Task: estimate the HSE06 result for MoTe2 (P-6m2).
Answer: calculated minimum direct band gap 1.49 eV, calculated Eg (with SOC) 1.24 eV and calculated minimum direct band gap with spin-orbit coupling 1.26 eV
When MoTe2 (P63/mmc) is measured, the smallest direct gap is 1.06 eV (spectroscopic ellipsometry) and the band gap is 1.04 eV (unstrained, layered flake in photodetector).

Task: estimate the r2SCAN result for RuMg3Sc2 (P4/mmm).
Answer: number of electrons in occupied 3d states per Sc atom 1.9, occupied Sc 3d band center relative to the Fermi level -1.79 eV, number of electrons in occupied 4d states per Ru atom 7.5 and occupied Ru 4d band center relative to the Fermi level -2.22 eV

Q: What does r2SCAN give for In3Sc10Sb3 (P-62m)?
A: The resistivity × MFP, worst axis is 75.2 ×10⁻¹⁶ Ω m² and the transport spin polarisation is 13 %.

Q: What does r2SCAN give for Y2Au3Al4Sn (P-4m2)?
A: The bulk elastic modulus is 102 GPa.

Task: estimate the r2SCAN result for Ta3GdO9 (C2/m) (temp. 300 K).
Answer: phonon frequency below which 50% of the heat is carried for a grain size of 100 nm 78 cm^-1 and phonon frequency below which 90% of the heat is carried for a grain size of 100 nm 338 cm^-1

Task: estimate the r2SCAN+rVV10 result for Sr2MgBiSb (Cmc21) (at 600 K).
Answer: median heat-carrier MFP 10 nm, median group velocity of heat-carrying phonons 1.6 km s⁻¹ and median heat-carrier lifetime 5.7 ps

Q: What does r2SCAN give for Ga10NiCe2(001) surface (I4/mmm) (terminated by half a plane of Ga over Ga and Ce)?
A: The workfunction is 4.20 eV.

Q: What does r2SCAN give for Cu3Rh2Mg3 (Pmmm)?
A: The optical absorption per unit volume of a small spherical particle in water between 400 and 700 nm is 20 μm²/μm³ and the optical absorption per unit volume of a small spherical particle in water between 700 and 1350 nm is 4.7 μm²/μm³.